Ni2Mo3O8 (P63mc): theory against experiment

Lattice constant c. Calculations give 9.909 Å with DFT (r2SCAN), 9.809 Å with rev-vdW-DF2, 10.06 Å with BLYP, 9.946 Å with DFT (PBE), 9.688 Å with DFT (PBEsol), 9.948 Å with revTPSS, 10.12 Å with RPBE, 9.959 Å with hybrid DFT (HSE06), 9.734 Å with vdW-DF3-opt2, 10.08 Å with revPBE, 10.08 Å with PBE+U, 9.88 Å with optB86b-vdW, 10.01 Å with LAK and 9.496 Å with DFT-LDA. Experiment gives 9.863 Å (15 K, neutron powder diffraction) and 9.88 Å (300 K, powder diffraction).

Lattice constant a. Calculations give 5.848 Å with BLYP, 5.763 Å with optB88-vdW, 5.745 Å with r2SCAN+U, 5.727 Å with DFT (r2SCAN), 5.715 Å with r2SCAN+rVV10, 5.801 Å with BEEF-vdW, 5.681 Å with DFT-LDA, 5.79 Å with LAK, 5.757 Å with vdW-DF3-opt2, 5.708 Å with hybrid DFT (HSE06), 5.721 Å with AM05, 5.775 Å with DFT (PBE), 5.812 Å with RPBE and 5.721 Å with DFT (PBEsol). In the lab it is 5.747 Å (15 K, neutron powder diffraction) and 5.757 Å (300 K, powder diffraction).

Band gap. Calculations give 2.23 eV with r2SCAN+U+rVV10, 1.55 eV with LAK, on the r2SCAN+U structure, 2.97 eV with B3LYP, on the r2SCAN+U structure, 0.00 eV with DFT (PBEsol), 2.47 eV with r2SCANh, on the r2SCAN+U structure, 0.25 eV with rVV10, 0.45 eV with revPBE, 1.30 eV with DFT (r2SCAN), 0.51 eV with BEEF-vdW, 2.79 eV with hybrid DFT (HSE06), 2.38 eV with PBE+U, 0.57 eV with revTPSS, 1.73 eV with mTASK, on the r2SCAN+U structure and 0.00 eV with AM05. Experiment gives 1.7 eV (polar hexagonal A2Mo3O8 (kamiokite type), single crystal, optical transmittance).